Calculated properties

1. C8H14O4 (#1): r2SCAN+rVV10 atomic volume 7.9 Å^3/atom [measured: volume 8.53 Å³/atom (296 K, diffraction)]
2. CsPbRbZn (#62), (110) facet: r2SCAN meta-GGA surface energy σ 0.24 J m-2